formula  space group  system  theory  remark  result  experiment
KNaLaBiO5  P4/nmm  -  r2SCAN shifted to the HSE06 gap  -  refractive index at 589 nm (across c) 1.99; refractive index at 589 nm (along c) 1.97  -
Sc6Ru5Pt  Cmmm  -  DFT (r2SCAN)  -  unscreened plasma energy of free electrons 6.27 eV; least unscreened plasma energy over polarisations 6.07 eV; lowest plasmon 11.45 eV; sunlight absorbed by an opaque piece 41 %; daylight through a 10 nm film 35 %; width of hyperbolic range 0.00 eV  -
AsP3  Pm  -  r2SCAN+rVV10  -  electrons per atom (filled shells, As 4s) 1.7; band centre from the valence band top (filled shells, As 4s) -10.71 eV; electrons per atom (filled shells, As 4p) 3.1; band centre from the valence band top (filled shells, As 4p) -4.09 eV; electrons per atom (filled shells, P 3p) 3.3; band centre from the valence band top (filled shells, P 3p) -4.19 eV  -
Fe2As2N3Br3  P1  -  rVV10  -  formation energy 0.02 eV/atom  -
Sc2TiN  Immm  -  DFT-PBEsol  -  lowest optical phonon at the zone centre (negative if imaginary) 211.8 cm⁻¹  -
Ta2Si3C4Ge  I-4m2  -4.5% biaxial strain in the (110) plane  PET-OMat-S (machine-learned potential)  -  volume 13.4 Å³/atom  -
HfTi2N  Cmmm  -  DFT (r2SCAN)  without LO-TO splitting  highest zone-center phonon 644 cm-1  -
Fr3Ag2F9  P-3m1  -  r2SCAN shifted to the HSE06 gap  -  refractive index at 589 nm (across c) 2.23; refractive index at 589 nm (along c) 2.12  -
Mg4SiAs  Cmmm  -  DFT (r2SCAN)  -  density 2.27 g/cm³; energy above competing phases 254 meV/atom; cohesive energy 2.58 eV/atom; states at Fermi level 0.33 per eV per atom  -
SrMn2Sb2  P-3m1  neutral antimony vacancy (V_Sb), Sb-rich  r2SCAN+rVV10  -  unrelaxed formation energy 3.99 eV; change of net moment 1 μB  -
Ge2V2O7  C2/c  -  r2SCAN+U  -  rms displacement at 298 K (O, a) 0.106 Å; rms displacement at 298 K (O, b) 0.097 Å; rms displacement at 298 K (O, c) 0.115 Å  -
EuGdCuS3  Cmcm  -  DFT (r2SCAN)  -  field gradient Vzz (Eu) -6.59 ×10²¹ V/m²; field gradient's asymmetry (Eu) 0.76; quadrupole coupling size (Eu) 144 MHz; highest NQR line (Eu) 39.6 MHz; field gradient Vzz (Gd) 3.20 ×10²¹ V/m²; field gradient's asymmetry (Gd) 0.56  -
Hf2W3Pt  R-3m  -  DFT-PBEsol  -  bulk modulus 236 GPa  -
Sc2Co  I4/mcm  -  DFT (r2SCAN)  -  formation energy -0.13 eV/atom  formation enthalpy = -80.09 kJ/mol (powder, direct synthesis calorimetry)
LaRhF6  Fm-3m  -  DFT (r2SCAN)  -  mean Bader basin volume (La) 19.6 Å³; mean Bader basin volume (Rh) 12.0 Å³; mean Bader basin volume (F) 16.6 Å³  -
Mg5O4(OH)2  P-3m1  -  r2SCAN+rVV10  -  formation energy -2.58 eV/atom  -